{"compound": "Nb2WCr", "space_group": "#123", "method": "DFT-r2SCAN", "interband contribution to ε2 at 3 eV": 21, "interband contribution to ε2 at 5 eV": 19}
{"compound": "In2Al5P5As2", "space_group": "#160", "method": "DFT-PBEsol", "harmonic mean of the directional hole effective masses [m_e]": 0.318}
{"compound": "SrPtSn2", "space_group": "#71", "method": "DFT-r2SCAN", "PDOS(EF) of strontium 4d orbitals per eV per atom of Sr": 0.36, "PDOS(EF) of platinum 5d orbitals per eV per atom of Pt": 0.20, "PDOS(EF) of tin 5s orbitals per eV per atom of Sn": 0.033, "PDOS(EF) of tin 5p orbitals per eV per atom of Sn": 0.35}
{"compound": "LaPdNiP2", "space_group": "#119", "method": "DFT-HSE06", "mean atomic volume [Å^3/atom]": 16}
{"compound": "LaGdS2", "space_group": "#166", "method": "DFT-r2SCAN", "average atomic basin volume of lanthanum from Bader analysis [Å³]": 22.8, "average atomic basin volume of gadolinium from Bader analysis [Å³]": 17.6, "average atomic basin volume of sulfur from Bader analysis [Å³]": 27.1}
{"compound": "AlW2C2", "space_group": "Immm", "method": "DFT-PBEsol", "lowest ω_opt(Γ) (< 0 if imaginary) [1/cm]": 121.1}
{"compound": "CsBe4P3", "space_group": "#123", "method": "r2SCAN+rVV10", "r2SCAN Boltzmann-transport lattice thermal conductivity κl along the best-conducting direction at 300 K [W m⁻¹ K⁻¹]": 14.07}
{"compound": "SbSeO", "space_group": "#5", "system": "two-dimensional crystal, 3-layer stack", "method": "rVV10", "surface ionisation energy [eV]": 5.1}
{"compound": "Li2GeTe3", "space_group": "#44", "method": "DFT-PBEsol", "calculated energy gap [eV]": 0.0}
{"compound": "YFeCoB2", "space_group": "I-4m2", "system": "(101) surface, ending in B over Co", "method": "DFT-r2SCAN", "vacuum work function [eV]": 4.8}
{"compound": "Rb3TlTe2", "space_group": "Ibam", "method": "r2SCAN+rVV10", "density of states effective mass for electrons [m_e]": 1.5, "conduction-band effective DOS at 300 K [cm⁻³]": 4.8e+19, "energy separation between the two lowest conduction bands [eV]": 0.15, "valence-band hole effective mass [m_e]": 2.2, "hole DOS effective mass [m_e]": 3.3, "effective DOS Nv (T = 300 K) [cm⁻³]": 1.5e+20}
{"compound": "NaMgAs", "space_group": "#166", "method": "DFT-PBEsol", "mean atomic volume [Å^3/atom]": 23, "experiment": "NaMgAs (P4/nmm): volume 23.26 Å³/atom (diffraction)"}